r2SCAN gives Co3In2 in R-3m a density of 8.75 g/cm³, an energy above competing phases of 118 meV/atom, a cohesive energy of 3.68 eV/atom and a states at Fermi level of 0.93 per eV per atom. MS2 gives WNbGeSi3 in P4/mmm a density of states within about 0.4 eV of the Fermi level of 0.246 states/eV per atom. HISS predicts that Gd2CoIr5Pt4 in Immm (remark: doubtful: the cell isn't fully relaxed) has a calculated band gap of 0.00 eV. r2SCAN+U and HSE06 gives CsV3[BP2O8(OH)2]2·2H2O in C2/m a static permittivity of 7.2. r2SCAN+rVV10 predicts that Tl5USe4 in C2/m has a states at Fermi level with spin-orbit coupling of 0.37 per eV per atom. HSE06+SOC gives n-type carriers in TiNb(PO4)3 in R3c (remark: The electrons are so heavy that they may hop rather than move in bands, which the calculation assumes) a Seebeck coefficient at 900 K (doping 1e+18 per cm³) of -835 μV/K, a Seebeck coefficient at 900 K (doping 1e+19 per cm³) of -637 μV/K, a Seebeck coefficient at 900 K (doping 1e+20 per cm³) of -438 μV/K and a Seebeck coefficient at 900 K (doping 1e+21 per cm³) of -241 μV/K. r2SCAN predicts that Co2TaAl in P4/mmm has a quadrupole coupling size (Ta) of 723 MHz, a highest NQR line (Ta) of 155 MHz, a field gradient Vzz (Al) of -1.65 ×10²¹ V/m², a field gradient's asymmetry (Al) of 0.00, a quadrupole coupling size (Al) of 5.86 MHz and a highest NQR line (Al) of 1.76 MHz. PBEsol gives IrO2 in P42/mnm (-1% uniaxial strain along [100]) a lowest optical phonon at the zone centre (negative if imaginary) of 176.7 cm⁻¹. r2SCAN gives Ca2IrZn3Ge4 in P-4m2 a calculated band gap of 0.00 eV. r2SCAN predicts that MgZrPt2Bi2 in I-42d (at 600 K) has a median free path (heat carriers) of 35 nm, a median speed (heat carriers) of 1.8 km/s and a median lifetime (heat carriers) of 18 ps. r2SCAN+SOC predicts that Tl2CaThSe4 in P2/m has a r2SCAN gap with the coupling of 1.55 eV. r2SCAN+rVV10 shifted to the HSE06 gap predicts that RbMgScCl6 in P-31c has a refractive index at 589 nm (across c) of 1.68 and a refractive index at 589 nm (along c) of 1.67. r2SCAN+U predicts that U2(C2O4)F6·2H2O in C2/c (at 300 K) has a cubic forces at classical thermal displacements percent of harmonic of 16. r2SCAN gives Mg2RuH4 in Cmcm a field gradient Vzz (Mg) of 2.56 ×10²¹ V/m², a field gradient's asymmetry (Mg) of 0.89, a quadrupole coupling size (Mg) of 12.3 MHz, a highest NQR line (Mg) of 3.31 MHz, a field gradient Vzz (Ru) of -3.09 ×10²¹ V/m² and a field gradient's asymmetry (Ru) of 0.82. r2SCAN with HSE06 band edges gives a H interstitial in BaCaO2 in Pnma (remark: further charges may be stable) a transition level above valence band (+1/-1) of 2.73 eV and a transition level below conduction band (+1/-1) of 1.54 eV. r2SCAN+rVV10 predicts that hexagonal TaSi2 (0001) on top of orthorhombic Ag2BaSnSe4 (010) (remark: this method failed a lab check: work of separation) has a work of separation of 1.27 J/m². PBEsol gives Zr3Pd4P4 in I-42m a lowest optical phonon at the zone centre (negative if imaginary) of -47.58 cm⁻¹. r2SCAN predicts that Hf2Zr2NbC4N in R-3m has a volume of 12.2 Å³ per atom. r2SCAN+rVV10 gives a-Si0.46N0.33H0.21 (mass density 2.543 g cm⁻³) (remark: a learned potential made the glass; this method failed its lab check; its conductivities tend to be low) a Allen-Feldman thermal conductivity at 300 K of 0.912 W/(m K) and a thermal diffusivity at 300 K of 0.465 mm²/s. r2SCAN predicts that Tl3PS4 in Pnma has a volume of 27.8 Å³ per atom. In the lab, it shows a volume of 26.53 Å³/atom (diffraction). r2SCAN+rVV10 predicts that Sn(SO4)2·2H2O in P21/c (remark: without LO-TO splitting) has a top optical phonon of 3045 cm⁻¹. Ziman's formula (on r2SCAN's electron-phonon coupling, with PBEsol's spin-orbit correction) predicts that NaCl-type PaC (spin-orbit: if heavy) has a rise of the phonon-limited resistivity with temperature at 300 K in r2SCAN, with any correction for spin-orbit coupling of 0.419 % per K. r2SCAN gives La2Pd4AlGe3 in P-4m2 a bulk modulus of 116 GPa. r2SCAN+rVV10 with HSE06 band edges predicts that a Co atom occupying a Mg lattice site in MgAl2Se4 in R-3m has a unpaired electrons (charge +1) of 0.00, a unpaired electrons (charge 0) of 3 and a unpaired electrons (charge -1) of 2. r2SCAN with HSE06 band edges gives Sn4As3/6H-SiC (0001) (remark: this method failed its lab check) an electron barrier of 0.95 eV and a hole barrier of 1.96 eV. HSE06 gives Ru3Sn4 in R-3m a density of states within about 0.2 eV of the Fermi level of 0.434 states/eV per atom. HSE06 predicts that a La atom occupying a Sr lattice site in Sr2AlGeP in P21/m (site 2e at 0.23 0.25 0.96) has a transition level above valence band (+1/0) of 0.67 eV and a transition level below conduction band (+1/0) of 0.02 eV. r2SCAN predicts that Ra2LuBiO6 in Fm-3m has an energy above hull of 0.0 meV/atom, a cohesive energy of 5.27 eV/atom, a density of 9.68 g/cm³ and a formation energy with spin-orbit coupling of -2.566 eV/atom. PBEsol gives TaTiMn4B2 in Amm2 (1 + 1 superlattice) a density of states within about 0.4 eV of the Fermi level of 0.848 states/eV per atom, a spin polarisation near the Fermi level of -0.24 % and a largest spin moment on one atom of 0.270 μB. r2SCAN predicts that Cu3Ta13 in Amm2 (on the lattice of Cu3Mo13) has a density of states within about 0.4 eV of the Fermi level of 0.741 states/eV per atom. r2SCAN+rVV10 predicts that CsRbPuBr6 in P-31c has an energy above hull of 77 meV/atom, a cohesive energy of 3.37 eV/atom, a density of 4.04 g/cm³ and a formation energy with spin-orbit coupling of -1.799 eV/atom. r2SCAN gives InSbSe2 in C2/c an energy of formation of -0.33 eV per atom.